| Crystal | Symmetry | System | expt. | Method | Calculated bandgap [eV] |
|---|---|---|---|---|---|
| ullmannite nickel antimonide sulfide | - | (001) plane strained biaxially by +2.4%, remaining dimensions unchanged | unstrained NiSbS (P213): band gap 0 eV (metallic, no gap) | PBEsol | 0.00 |
| cubic ordered In0.25Ga0.75Sb | P-43m, #215 | - | In0.25Ga0.75Sb (alloy, F-43m): band gap 0.5 eV (polycrystal, 300 K, electrical and optical) | r²SCANh | 0.68 |
| stishovite (silicon dioxide) | - | - | optical gap 8.75 eV (single crystal, 290 K, optical absorption threshold) | PBEsol | 5.37 |
| rhombohedral MgSb2I2 | R-3m, #166 | - | - | HSE06 | 1.78 |
| orthorhombic Ga2CdSb2 | Cmmm, #65 | - | - | r²SCAN+D3(BJ) | 0.00 |
| trigonal LaCaNaCl6 | P3, #143 | - | - | r²SCAN | 4.47 |
| Ruddlesden-Popper Sr2TiO4 | I4/mmm | - | band gap 3.25 eV (powder, photoelectrochemical photocurrent spectrum) | DD-r²SCANH with spin-orbit coupling | 4.31 |
| cubic beryllium telluride | F-43m, #216 | +0.8% (001) biaxial strain | unstrained BeTe (F-43m): band gap 2.8 eV (indirect) | HSEsol | 2.45 |